Within r2SCAN+SOC, CB electrons in Y<sub>2</sub>Se<sub>3</sub> [No. 12] is found to have a Seebeck coefficient α for a doping density of 1e+18/cm³ at 900 K of -640 uV/K, a Seebeck coefficient α for a doping density of 1e+19/cm³ at 900 K of -443 uV/K, a Seebeck coefficient α for a doping density of 1e+20/cm³ at 900 K of -249 uV/K and a Seebeck coefficient α for a doping density of 1e+21/cm³ at 900 K of -85 uV/K.
chalcopyrite CuGaS<sub>2</sub> was studied in BEEF-vdW, where its volume per atom equals 19.5 Å³/atom. Experiment gives CuGaS2 (I-42d) a volume of 18.75 Å³/atom (diffraction).
Pt<sub>2</sub>Ni<sub>2</sub>AgRu<sub>3</sub> [No. 1] was studied in SG4 (remark: doubtful: the average over energy may be far from the value at the Fermi level itself, and can even change the other way), where its DOS near E<sub>F</sub> (about ±0.4 eV) equals 1.372 states/eV per atom.
Within r2SCAN meta-GGA, Ca<sub>2</sub>BiO<sub>4</sub> [No. 227] is found to have an abs(m<sub>spin</sub>) on O (SOC) of 0.18 μB.
Within r2SCAN meta-GGA, In at the Ge position (3-fold site) in ZrGe<sub>2</sub>N<sub>4</sub> [No. 160] (substituted fraction x = 1/8) is found to have a ΔE<sub>sub</sub> of 1.11 eV.
PdPtNi<sub>2</sub>Te<sub>8</sub> [No. 12] was studied in HSE06+D3(BJ), where its DOS near E<sub>F</sub> (about ±0.4 eV) equals 0.387 states/eV per atom, its maximum zone-centre vibrational frequency of the computational cell equals 236.8 cm⁻¹ and its mixing energy relative to PtNiTe<sub>4</sub> and PdNiTe<sub>4</sub> in the P2/m structure equals 0.901 meV per atom.
Ta(100) on PrH<sub>2</sub>(111) was studied in r2SCAN+rVV10, where its interface separation energy equals 2.26 J m⁻², its shortest interatomic distance across the interface equals 1.94 Å and its contact potential difference Φ(Ta) − Φ(PrH<sub>2</sub>) equals 0.99 eV.
Within r2SCAN meta-GGA, Mn<sub>7</sub>Ge [No. 225] is found to have a volume per atom of 15.2 Å³/atom.
CuSCN [No. 61] (at the r2SCAN geometry) was studied in HSE06 hybrid DFT, where its calculated VBM–CBM gap equals 3.67 eV. As measured, CuSCN (phase not stated) has a band gap of 3.5 eV.
Within r2SCAN meta-GGA, MoSi2-type Au<sub>2</sub>Al is found to have a number of 5d electrons per gold atom in filled states of 9.6, a mean energy of the filled gold 5d states measured from the Fermi level of -5.27 eV, a number of 3p electrons per aluminum atom in filled states of 2.4 and a mean energy of the filled aluminum 3p states measured from the Fermi level of -4.77 eV.
The (01-12) face of PbGe<sub>51</sub> [No. 146] was studied in r2SCAN meta-GGA (remark: perhaps lowered by a distortion), where its specific surface energy equals 0.96 J m⁻².
A vacancy on the In sublattice in InGaS<sub>3</sub> [No. 36] was studied in r2SCAN+rVV10 with HSE06 band edges (remark: further charges may be stable), where its number of unpaired spins in charge state +3 equals 0.00, its number of unpaired spins in charge state +2 equals 1, its number of unpaired spins in charge state +1 equals 0.00, its number of unpaired spins in charge state -1 equals 0.00, its number of unpaired spins in charge state -2 equals 1 and its number of unpaired spins in charge state -3 equals 0.00.
Within r2SCAN+rVV10 and r2SCAN, Ba<sub>2</sub>Sr<sub>2</sub>BiSbO [No. 107] is found to have a stiffness coefficient c<sub>11</sub> of 82.7 GPa, a stiffness coefficient c<sub>12</sub> of 26.8 GPa, a stiffness coefficient c<sub>13</sub> of 21.1 GPa, a stiffness coefficient c<sub>33</sub> of 66.8 GPa, a stiffness coefficient c<sub>44</sub> of 20.3 GPa and a stiffness coefficient c<sub>66</sub> of 41.0 GPa.
C6H18Br4N2Po [Cc] was studied in r2SCAN+rVV10, where its number of 6p electrons per polonium atom in filled states equals 3.3, its occupied Po 6p band center relative to the valence band maximum equals -2.36 eV, its number of 4p electrons per bromine atom in filled states equals 5.5 and its occupied Br 4p band center relative to the valence band maximum equals -2.29 eV.
Within DD-RSH-CAM, K on Ba's site in Ba4Ta2O9 [P63/m] (site 4f at 1/3 2/3 0.13) is found to have a (+1/-1) transition level above the valence band of 2.16 eV and a (+1/-1) transition level below the conduction band of 4.97 eV.
Within r2SCAN meta-GGA, C15 LuFe<sub>2</sub> [No. 227] is found to have a mean net atomic charge of Lu from Bader analysis of 1.35 e and a mean net atomic charge of Fe from Bader analysis of -0.67 e.